Calculated properties

formula & space group & system & method & remark & result & expt. \\
\hline
MgZn2 & I41/amd & - & r2SCAN & - & volume 16 Å³ per atom & MgZn2 (P63/mmc): volume 16.23 Å³/atom (diffraction) \\
Ca$_{3}$Ga$_{2}$O$_{6}$ & I4/mmm & - & PBEsol & - & theoretical smallest direct gap 2.532 eV & - \\
Zr$_{2}$MoAu & Fm$\bar{3}$m & - & MS-B86bl & - & density of states within about 0.2 eV of the Fermi level 0.786 states/eV per atom; mean Fermi velocity 4.150 10⁵ m/s & - \\
Ag$_{2}$InSn & P4/mmm & - & r2SCAN & - & mean Bader basin volume (Ag) 20.0 Å³; mean Bader basin volume (In) 20.9 Å³; mean Bader basin volume (Sn) 23.4 Å³ & - \\
rhombohedral BaBiO$_{3}$ & - & - & r2SCAN & - & formation energy -2.0 eV per atom & - \\
film of monoclinic CuAl (001) on cubic LaH$_{2}$ (111) & - & - & r2SCAN+rVV10 & - & work of separation 1.90 J/m²; shortest distance across 1.65 Å; contact potential 1.90 eV & - \\
MgLa$_{3}$N & Pmmm & biaxially strained by -2% in the (010) plane & HSE06 & - & volume 28 Å³ per atom & - \\
LaCoRuO$_{6}$ & P312 & - & r2SCAN+U & - & states at the Fermi level 0.42 per eV per atom & - \\
LiTlZrBr$_{6}$ & P$\bar{3}$1c & - & r2SCAN+rVV10 & - & formation energy -1.5 eV per atom & - \\
HfS0.481Se1.519 & P-3m1 & random alloy & HSE06 & - & gaps to the conduction edge at other points (M) 1.45 eV; gaps to the conduction edge at other points (near k = (0, 0.29, 0.26)) 1.67 eV & - \\
InSe & C2/m & for T = 600 K & r2SCAN+rVV10 & - & median free path (heat carriers) 16 nm; median speed (heat carriers) 1.7 km/s; median lifetime (heat carriers) 9.2 ps & - \\
Fr$_{6}$H$_{2}$BrCl$_{3}$ & Cm & biaxially strained by +1.5% in the (100) plane & r2SCAN & - & lowest optical phonon at the zone centre (negative if imaginary) 20.69 cm⁻¹; mean electronic relative permittivity 2.604; long-wavelength refractive index (mean over directions) 1.614 & - \\
Cr$_{3}$RhN & Pm$\bar{3}$m & - & r2SCAN & - & chroma C* 4; lightness L* 80; redness a* 1; yellowness b* 4; least plasma energy over polarisations 3.26 eV; ratio of the second-greatest to the greatest of the three principal plasma energies 0.96 & - \\
ordered BeGeAs$_{1.5}$P$_{0.5}$ & C2 & missing P atom & r2SCAN with HSE06 band edges & further charges may be stable & emission width at 300 K (hole capture at charge -1) 0.24 eV & - \\
SrAgGa & Imm2 & - & PBEsol & - & formation energy -0.4 eV per atom & - \\
Li$_{12}$As$_{2}$BiP & Imm2 & - & AK13 & doubtful & hole mass (harmonic mean over directions) 0.515 m_e & - \\